Simulation summary

Within r²SCAN+rVV10 with HSE06 band edges, a Cd monovacancy (V_Cd) in CdAlSbS (No. 160) (remark: further charges may be stable) is found to have a number of unpaired electrons in the -1 charge state of 1 and a number of unpaired electrons in the -2 charge state of 0.00.
Rb2Pb(OH)6 (No. 148) was studied in r²SCAN shifted to the HSE06 gap, where its static index of refraction (electronic only) equals 1.70, its electronic dielectric constant equals 2.88, its n at 589 nm equals 1.73, its optical birefringence (λ → ∞) equals 0.006, its birefringence at a wavelength of 589 nm equals 0.007 and its Abbe number V_d equals 30.
Electrons in Sr2La2MgTi3O12 (No. 1) was studied in HSE06+SOC, where its Seebeck coefficient α for a doping density of 1e+18/cm³ at 600 K equals -618 uV/K, its Seebeck coefficient α for a doping density of 1e+19/cm³ at 600 K equals -419 uV/K, its Seebeck coefficient α for a doping density of 1e+20/cm³ at 600 K equals -221 uV/K and its Seebeck coefficient α for a doping density of 1e+21/cm³ at 600 K equals -49 uV/K.
elemental tantalum (No. 229) was studied in r2SCAN, where its volume per atom equals 18.1 Å3/atom. As measured, it has a volume of 18.01 Å³/atom (diffraction).
Holes in skutterudite rhodium triarsenide was studied in r²SCAN+SOC (remark: The undoped crystal's own electrons and holes change the coefficient by 10 μV/K or more up to 10¹⁸ per cm³ at 300 K, up to 10¹⁹ at 600 K and up to 10¹⁹ at 900 K, and the second set's often at heavier doping and lower temperature too. Those values hang on the gap, and on giving electrons and holes the same relaxation time. r2SCAN can close a real gap. HSE06 gives these bands a gap of 0.04 eV), where its largest ratio of power factor to scattering time at 300 K equals 1.1 ×10¹⁰ W/(m K² s), its largest ratio of power factor to scattering time at 600 K equals 3.2 ×10¹⁰ W/(m K² s) and its largest ratio of power factor to scattering time at 900 K equals 5.7 ×10¹⁰ W/(m K² s).
Within HSE06, Ta replacing Hf (Ta_Hf) in 1T-hafnium(IV) sulfide is found to have an ε(0/+1) − E_v of 1.49 eV, an E_c − ε(0/+1) of 0.39 eV, an ε(-1/0) − E_v of 1.87 eV and an E_c − ε(-1/0) of 0.01 eV.
Within r2SCAN, cadmium indium selenide (No. 121) is found to have a temperature derivative of the energy gap at 300 K of -0.50 meV/K, a zero-point renormalization of the band gap of -62 meV, a band-gap renormalisation ΔE_g at T = 300 K of -178 meV, a ΔE_g (0 K → 300 K) of -116 meV and an average electronic contribution to the dielectric constant of 6.80.
Within r2SCAN, the Zr4N5H (130) surface (No. 79) (remark: on (130), N next to Zr, H to N and Zr) is found to have a dissociation barrier of adsorbed NH3 (r2SCAN) of 0.40 eV and an E_TS(NH3 dissociation, r²SCAN) of -0.53 eV.
Li2HgSiS3Se (No. 1) was studied in HSE06, where its density ρ equals 3.991 g/cm^3 and its mean nearest-neighbour distance equals 2.280 Å.
Within SevenNet-0 (machine-learned potential), AuCuHgSnTe4 (No. 82) is found to have a modulus of rigidity (Hill average) of 8.40 GPa, a Young's modulus (Voigt–Reuss–Hill average) of 23.60 GPa, a C11 of 48.87 GPa, a C12 of 37.98 GPa, a C13 of 37.66 GPa and a C33 of 47.85 GPa.
Within r2SCAN, Fe4Pd5Cu (No. 123) is found to have an unscreened Drude plasma energy of 6.36 eV, a smallest principal Drude plasma energy ħω_p of 5.99 eV, a −Re(ε)/Im(ε) at a wavelength of 633 nm of 0.28, a solar absorptivity of the opaque material of 34 %, a daylight transmittance of a 10 nm film of 21 % and an energy width ΔE of the hyperbolic window of 0.00 eV.
La3Ru2Ga4 (C2/m) was studied in r2SCAN (remark: metallic, and in good metals electrons carry most of the heat), where its ratio of bulk to shear moduli (K/G) equals 2.75, its longitudinal wave speed c_L equals 3.97 km/s, its v_t equals 1.96 km/s, its mean sound speed equals 2.20 km/s, its Debye temperature T_D equals 233 K and its minimal lattice thermal conductivity (k_min) equals 0.56 W m-1 K-1.
Ti4CN3 (No. 166) was studied in r2SCAN, where its average Bader charge of Ti equals 1.84 e, its average Bader charge of C equals -1.91 e and its average Bader charge of N equals -1.81 e.
GaOCl (Pmmn) was studied in r²SCAN+rVV10, where its upper limit of the phonon spectrum equals 748 1/cm, its phonon band center equals 296 1/cm, its Debye temperature from the mean phonon frequency equals 568 K, its maximum phonon gap equals 0 1/cm, its zero-point energy (ZPE) equals 55.1 meV per atom and its constant-volume specific heat capacity at 298 K equals 0.509 J/g·K.
Within r2SCAN, BiCuO2 (No. 71) is found to have an electric field gradient V_zz at Bi of -45.3 ×10²¹ V/m², a Bi-site field-gradient asymmetry parameter of 0.79, a Bi quadrupolar coupling constant C_Q (absolute value) of 462 MHz, a max. NQR freq. (Bi) of 73.0 MHz, an electric field gradient V_zz at Cu of -9.62 ×10²¹ V/m² and a Cu-site field-gradient asymmetry parameter of 0.13.
Sc4P3Se (No. 221) was studied in HSE06, where its volume per atom equals 18.9 Å3/atom.
Within HSE06 with spin-orbit coupling where it matters, at 300 K, Ag3Cr7O12 (No. 193) (carriers: holes) (remark: without spin-orbit coupling) is found to have a HSE06 density-of-states hole mass m_dh of 17.67 mₑ.
Within r2SCAN, Sc4FeZn (No. 15) is found to have an intraband plasma frequency of 1.49 eV, a root mean square (RMS) electron velocity on the Fermi surface of 1.61 ×10⁵ m/s, a ρ_0 × λ of 38.2 ×10⁻¹⁶ Ω m², a minimum plasma energy ħω_p of 0.91 eV, a maximum plasma energy ħω_p of 1.86 eV and a resistivity–mean free path product along the best axis of 26.0 ×10⁻¹⁶ Ω m².
Within PBEsol+SOC, Mn4AgC2As (No. 187) is found to have a net spin moment of 1.06 μB per atom.
Within r2SCAN, MnAs2O6 (No. 193) is found to have a G of 45 GPa and a Young's modulus (Y) of 123 GPa.
Within PBEsol, β-cristobalite SiO2 (I-42d) (+4.5% shear strain between [110] and [001]) is found to have a lowest ω_opt(Γ) (< 0 if imaginary) of 118.1 1/cm.
Within r²SCAN with HSE06 band edges, Al replacing Zn (Al_Zn) in ordered Cd0.2Zn0.8Se (No. 119) (site 4e at 0 0 0.39, in the growth that favours it most) is found to have a charge-state +1 formation energy (E_F at the VB maximum) of -1.41 eV and a charge-state 0 formation energy (E_F at the VB maximum) of 0.69 eV.
Mn replacing Ge (Mn_Ge) in cadmium germanium nitride (No. 122) was studied in r²SCAN with HSE06 band edges, where its ZPL of the conduction-band-to-defect transition (initial charge state +2) equals 1.54 eV, its lattice relaxation energy for electron capture by the +2 charge state equals 0.33 eV, its average phonon energy ⟨ħω⟩ for electron trapping at a defect of charge +2 equals 90 meV, its HR factor S, lower limit (e⁻ capture, charge state +2) equals 3.7 and its PL peak position for radiative electron capture by the +2 charge state equals 1.20 eV.
Sr6PbFe4O10Cl6 (No. 123) was studied in r²SCAN+U, where its net spin moment equals 0.00 μB per atom.